DFT results

Formula	Symmetry	Functional	Spin moment of Fe [μB]	measured
orthorhombic FeLuO3	Pnma	LAK	3.90	FeLuO3 (P63cm): ordered moment 2.84 μB (for Fe, at 6 K, by neutron diffraction, on a bulk sol-gel sample)